DFT results

r2SCAN+U predicts that monoclinic Ni3MnO5 in C2/m, no. 12 has a net magnetic moment μ of 0.00 μ_B/atom.
the learned potential PET-MAD, at its own relaxed structure and not DFT's predicts that monoclinic PH5ClF3 in P21/m, no. 11 has a volume from machine-learning force field relaxation without DFT refinement of 11.72 Å³ per atom, a ΔEf (MLIP-only relaxation) of -1.108 eV/atom and an energy above hull after MLIP-only relaxation of 44 meV/atom.
r2SCAN+rVV10 gives orthorhombic Zn2BeMoN4 in Pna21, no. 33 a net magnetic moment μ of 0.00 μ_B/atom.
DFT-r2SCAN gives hexagonal EuIn2 in P63/mmc, no. 194 a volume per atom of 28.2 Å³ per atom. In experiments on EuIn2 (P63/mmc), the volume is 28.11 Å³/atom (diffraction).